Task: estimate the DFT-PBEsol result for ScRuCo2C (space group P4/mmm) (-1% biaxial strain in the (001) plane).
Answer: magnetic moment 0.18 μB per atom

Task: estimate the HSE06+D3 result for gamma-In2S3 (space group P-3m1).
Answer: magnetic moment 0.00 μB per atom

Task: estimate the DFT-r2SCAN result for pyrite-type CuSe₂.
Answer: magnetic moment 0.00 μB per atom

Q: What does DFT (LDA) give for FeCoRuGe (space group R3m)?
A: The magnetic moment is 1.11 μB per atom.
As measured, FeCoRuGe (F-43m) has a saturation moment per atom of 1.25 μB (5 K, isothermal magnetisation).

Q: What does DFT-r2SCAN give for Na₂MnF₆ (space group P3̄1m) (alternating spin-up and spin-down (101̄0) planes)?
A: The magnetic moment is 0.00 μB per atom.

Q: What does DFT-r2SCAN give for pyrite-type MgO₂?
A: The magnetic moment is 0.00 μB per atom.

Q: What does r²SCAN+rVV10 give for Tl2ReO2F4 (space group C2/m)?
A: The magnetic moment is 0.00 μB per atom.

Q: What does r²SCAN+rVV10 give for ordered Ge₀.₂₅Si₀.₇₅C (space group P3m1)?
A: The magnetic moment is 0.00 μB per atom.

Task: estimate the DFT-r2SCAN result for Zn₂GaO₃F (space group P4₁).
Answer: magnetic moment 0.00 μB per atom

Q: What does r²SCAN+rVV10 give for ZrCo₅Al₂ (space group R3̄m) (remark: doubtful: the run may have ended in a false, metastable or unconverged electronic or spin state)?
A: The magnetic moment is 0.24 μB per atom.

Q: What does DFT-r2SCAN give for Mg₂MnNi₂ (space group Immm)?
A: The magnetic moment is 0.83 μB per atom.

Q: What does r²SCAN+rVV10 give for Ta(AsO₃)(TeO₃) (space group P2₁)?
A: The magnetic moment is 0.00 μB per atom.

Task: estimate the DFT-r2SCAN result for CrSi (space group Cmcm).
Answer: magnetic moment 0.00 μB per atom

Task: estimate the r²SCAN+rVV10 result for PoO(SeO₃) (space group Pmc2₁).
Answer: magnetic moment 0.00 μB per atom

Task: estimate the DFT-r2SCAN result for Tc₂SbO₆ (space group C2/c).
Answer: magnetic moment 0.00 μB per atom

Task: estimate the DFT-r2SCAN result for Ba₃FeWN₅ (space group Pnma).
Answer: magnetic moment 0.00 μB per atom